Simulation summary

- InVO4 (indium vanadate) (Cmcm): r²SCAN volume 13.6 Å3/atom; vs measured: volume = 13.53 Å³/atom (diffraction)
- Rb2Sc(IO3)6 (R-3): r²SCAN volume 16.5 Å3/atom